Task: estimate the DFT (r2SCAN) result for Sr2Cu3Ga (Fmmm, orthorhombic).
Answer: hull distance 67 meV/atom, energy of cohesion 3.16 eV atom⁻¹, total density of states (TDOS) at E_F 0.59 per eV per atom, bare Sommerfeld coefficient 8.28 mJ/(mol K²) and mass density 5.20 g cm⁻³

Task: estimate the harmonic phonons (r2SCAN+U, with PBEsol+U's Born charges) result for LiGdUF8 (I-4).
Answer: phonon entropy at 298 K calculated with r²SCAN+U 283 J/(mol K), C_V at 298 K (harmonic, r²SCAN+U) 236 J/(mol K), lowest phonon frequency at cell-doubling wave vectors (r2SCAN+U, negative if imaginary) 30 cm^-1, upper limit over lower limit of the lowest-frequency gap in the r2SCAN+U phonon spectrum (set to 1 without a gap) 1.06, highest zone-centre mode frequency from r²SCAN+U, neglecting LO–TO splitting 498 cm^-1 and softest zone-centre optic mode frequency (r²SCAN+U, negative when imaginary) 105 cm^-1

Q: What does PBEsol+DMFT give for ScTi5Co6 (Immm, orthorhombic)?
A: The Sommerfeld coefficient γ is 61.78 mJ/(mol K²).

Task: estimate the DFT (r2SCAN) result for Fe3GaC (R-3m, rhombohedral).
Answer: hull distance 134 meV/atom, energy of cohesion 4.86 eV atom⁻¹, total density of states (TDOS) at E_F 0.45 per eV per atom, bare Sommerfeld coefficient 5.30 mJ/(mol K²) and mass density 7.34 g cm⁻³

Q: What does DFT (r2SCAN) give for HfZr5In3 (P63/mcm, hexagonal)?
A: The hull distance is 21 meV/atom, the energy of cohesion is 4.98 eV atom⁻¹, the total density of states (TDOS) at E_F is 1.05 per eV per atom, the bare Sommerfeld coefficient is 22.14 mJ/(mol K²), the mass density is 8.12 g cm⁻³ and the formation energy with SOC is -0.315 eV atom⁻¹.

Task: estimate the DFT (r2SCAN) result for HfAs2 (P4/nmm, tetragonal).
Answer: hull distance 21 meV/atom, energy of cohesion 4.85 eV atom⁻¹, total density of states (TDOS) at E_F 0.34 per eV per atom, bare Sommerfeld coefficient 2.40 mJ/(mol K²), mass density 9.63 g cm⁻³ and formation energy with SOC -0.818 eV atom⁻¹

Task: estimate the DFT (r2SCAN) result for HfZr2Ir2PdAl3 (Amm2, orthorhombic).
Answer: hull distance 12 meV/atom, energy of cohesion 6.16 eV atom⁻¹, total density of states (TDOS) at E_F 0.42 per eV per atom, bare Sommerfeld coefficient 8.82 mJ/(mol K²), mass density 9.95 g cm⁻³ and formation energy with SOC -0.955 eV atom⁻¹

Q: What does r2SCAN+rVV10 give for Ag2CdSnSe2S2 (Fmm2, orthorhombic)?
A: The C_v(50 K) is 84.8 J/(mol K), the C_v(100 K) is 136.8 J/(mol K), the C_v(200 K) is 177.6 J/(mol K), the C_v(298 K) is 188.8 J/(mol K), the C_v(600 K) is 196.8 J/(mol K) and the C_v(1000 K) is 198.4 J/(mol K).

Task: estimate the DFT (r2SCAN) result for YAlO3 (P21/m, monoclinic).
Answer: lowest ω_opt(Γ) (< 0 if imaginary) 92.43 cm^-1, mean linear expansion coefficient α at 300 K 3.561 10⁻⁶/K, average Grüneisen parameter at 300 K 0.675, molar heat capacity at constant pressure and 300 K 90.10 J/(mol K) and S(298.15 K) 80.80 J/(mol K)
In the lab, YAlO3 (Pnma) shows a heat capacity of 91.3 J/(mol K) (298 K, quoted from Aggarwal et al.). In the lab, YAlO3 (perovskite, Pnma) shows a linear thermal expansion coefficient of 9 10⁻⁶/K (single crystal).

Task: estimate the r2SCAN+rVV10 result for Sb28Te72 glass (remark: a learned potential made the glass).
Answer: vibrational entropy (300 K) 6.16 k_B per atom and zero-point vibrational energy (ZPVE) 16.3 meV/atom

Task: estimate the PBEsol+DMFT result for MgTiPt4Ga2 (Amm2, orthorhombic).
Answer: Sommerfeld coefficient γ 11.120 mJ/(mol K²)

Task: estimate the PBEsol+DMFT result for the (101) surface of Ta4CoP (P4/mcc) (3.8 Å film).
Answer: Sommerfeld coefficient γ 10.560 mJ/(mol K²)

Task: estimate the PBEsol+DMFT result for delta-TiCu.
Answer: Sommerfeld coefficient γ 8.218 mJ/(mol K²)
Experimentally, Cu0.5Ti0.5 (alloy, amorphous) has a Sommerfeld coefficient of 4.24 mJ/(mol K²) (melt-spun ribbon, pulse calorimetry).

Q: What does DFT (r2SCAN) give for NbAs (I41md, tetragonal)?
A: The 300 K volume is 17.71 Å³/atom, the mass density at 300 K is 7.87 g cm⁻³, the B_static is 169 GPa, the K(T = 0 K) is 167 GPa, the K(T = 300 K) is 165 GPa and the heat capacity C_p at 300 K is 46.4 J/(mol K).
In experiments on it, the volume is 17.39 Å³/atom (diffraction), the density is 7.93 g/cm³ (tetragonal), the bulk modulus is 180 GPa (tetragonal, high-pressure XRD) and the heat capacity is 46.08 J/(mol K) (Weyl semimetal phase, single crystal, 300 K, thermal relaxation calorimetry).

Q: What does DFT (r2SCAN) give for Y2AgZn4Al3 (P-4m2, tetragonal)?
A: The hull distance is 56 meV/atom, the energy of cohesion is 3.15 eV atom⁻¹, the total density of states (TDOS) at E_F is 0.34 per eV per atom, the bare Sommerfeld coefficient is 8.1 mJ/(mol K²) and the mass density is 5.61 g cm⁻³.

Task: estimate the DFT (r2SCAN) result for LaBi2O4I (P4/mmm, tetragonal).
Answer: S_vib(50 K) 34.4 J/(mol K), S_vib(100 K) 89.6 J/(mol K), S_vib(200 K) 178.4 J/(mol K), S_vib(298 K) 244.8 J/(mol K), S_vib(600 K) 374.4 J/(mol K) and S_vib(1000 K) 474.4 J/(mol K)

Q: What does PBEsol+DMFT give for BaTiSe3 (P4mm, tetragonal)?
A: The Sommerfeld coefficient γ is 1.620 mJ/(mol K²).

Q: What does PET-MAD, harmonic, at constant volume, on a structure that the potential relaxed and DFT didn't give for TiCoNi2Sb4 (P3m1)?
A: The harmonic vibrational heat capacity at T = 298 K using a machine-learning force field (MLFF) is 188.0 J/(mol K).

Q: What does r2SCAN, harmonic give for Lu2W3O12 (R-3c, rhombohedral)?
A: The upper-to-lower edge frequency ratio of the lowest phonon band gap (r2SCAN, 1 if no gap) is 1.13, the zero-point energy E_ZP from r2SCAN phonons is 67.7 meV/atom and the DFT (r2SCAN) vibrational entropy at T = 298 K is 442 J/(mol K).

Q: What does DFT (r2SCAN) give for Nb2S3 (P21/m, monoclinic)?
A: The hull distance is 80 meV/atom, the energy of cohesion is 5.61 eV atom⁻¹, the total density of states (TDOS) at E_F is 0.43 per eV per atom, the bare Sommerfeld coefficient is 5.05 mJ/(mol K²) and the mass density is 5.14 g cm⁻³.
In experiments on Nb2S3 (phase not stated), the density is 6 g/cm³ (x-ray).

Q: What does PET-OMat, harmonic, at constant volume, on a structure that the potential relaxed and DFT didn't give for BaMn3S4 (P3121)?
A: The harmonic vibrational heat capacity at T = 298 K using a machine-learning force field (MLFF) is 186.4 J/(mol K).

Q: What does DFT (r2SCAN) give for ScMgFe4 (F-43m)?
A: The hull distance is 75 meV/atom, the energy of cohesion is 4.08 eV atom⁻¹, the total density of states (TDOS) at E_F is 0.66 per eV per atom, the bare Sommerfeld coefficient is 9.30 mJ/(mol K²) and the mass density is 5.52 g cm⁻³.

Q: What does r2SCAN+rVV10 give for Ba2RhZnN (P4/mmm)?
A: The hull distance is 103 meV/atom, the energy of cohesion is 3.80 eV atom⁻¹, the total density of states (TDOS) at E_F is 0.44 per eV per atom, the bare Sommerfeld coefficient is 5.20 mJ/(mol K²) and the mass density is 6.11 g cm⁻³.

Q: What does DFT (r2SCAN) give for La3Ag2Sn4 (C2/m, monoclinic)?
A: The hull distance is 22 meV/atom, the energy of cohesion is 4.11 eV atom⁻¹, the total density of states (TDOS) at E_F is 0.36 per eV per atom, the bare Sommerfeld coefficient is 7.65 mJ/(mol K²), the mass density is 7.40 g cm⁻³ and the formation energy with SOC is -0.714 eV atom⁻¹.